Calculated properties

compound, symmetry, system, method, remark, result, measured
AsCaSe₃, P1, "Sr on the Ca site (Sr_{Ca}) (next to 7 Se), doped with 16.7% strontium", HSE, -, calculated maximum gap around the Fermi energy 1.940 eV; calculated gap between the highest occupied and lowest unoccupied levels 1.940 eV, -
spinel magnesium orthogermanate, -, "H on the O site (H_{O}), 1 out of 32", r²SCAN, -, calculated maximum gap around the Fermi energy 2.461 eV; calculated gap between the highest occupied and lowest unoccupied levels 1.182 eV, "Mg2GeO4 (spinel, Fd-3m): optical gap 5.1 eV (film, spectroscopic ellipsometry)"
KLaS₄Si, P2₁, "neutral K on the La site (K_{La}), 28-atom simulation cell", HSE, "doubtful: the moment doesn't fit the electron count, so bands are partly filled on this k-mesh", calculated maximum gap around the Fermi energy 3.516 eV; calculated gap between the highest occupied and lowest unoccupied levels 0.000 eV; net μ_spin per cell 1 Bohr magnetons; maximum local spin moment 0.270 Bohr magnetons, -
Br₅Cs₂ITi, I4mm, "neutral vacancy on the Ti sublattice (V_{Ti}), 36-atom simulation cell", HSE, -, calculated maximum gap around the Fermi energy 2.014 eV; calculated gap between the highest occupied and lowest unoccupied levels 2.014 eV, -
RbKAuSb, P21/m, "neutral Rb vacancy, 32-atom cell", MS-PBEl, -, calculated maximum gap around the Fermi energy 1.036 eV; calculated gap between the highest occupied and lowest unoccupied levels 0.000 eV, -
bismuth tantalate, P1̄, "Li on the Bi site (Li_{Bi}) (site 2 of 2), 1 out of 4", DFT-LDA, -, calculated maximum gap around the Fermi energy 1.887 eV; calculated gap between the highest occupied and lowest unoccupied levels 0.856 eV, "undoped BiTaO4 (P-1): band gap 3.06 eV (powder, UV-vis diffuse reflectance)"
Cd₂HgS₄Zn, P1, -, HSE, -, calculated maximum gap around the Fermi energy 1.717 eV; calculated gap between the highest occupied and lowest unoccupied levels 1.717 eV, -
CsCuLa₂Se₄, Cmcm, -, PBEsol0, -, calculated maximum gap around the Fermi energy 2.437 eV; calculated gap between the highest occupied and lowest unoccupied levels 2.437 eV, -
SbSeCl, -, sheet, HISS+SOC, -, calculated maximum gap around the Fermi energy 2.041 eV; calculated gap between the highest occupied and lowest unoccupied levels 2.041 eV, -
Lu₂MnSe₄ spinel, -, "S on the Se site (S_{Se}), doped with 6.25% sulfur", r²SCAN, -, calculated maximum gap around the Fermi energy 1.166 eV; calculated gap between the highest occupied and lowest unoccupied levels 1.166 eV, -
YSc4InN6, Pm, "neutral N vacancy (next to 2 In, 3 Sc and 1 Y), 24-atom cell", DFT-LDA, -, calculated maximum gap around the Fermi energy 0.273 eV; calculated gap between the highest occupied and lowest unoccupied levels 0.000 eV, -
Bi4Si3O12, I-43d, "Zr substituting for Bi, 1 in 8", DD-r2SCANH, -, calculated maximum gap around the Fermi energy 3.736 eV; calculated gap between the highest occupied and lowest unoccupied levels 2.455 eV; net μ_spin per cell 1 Bohr magnetons; maximum local spin moment 0.407 Bohr magnetons, "undoped Bi4Si3O12 (I-43d): optical gap 4.35 eV (single crystal, transmission cut-off wavelength)"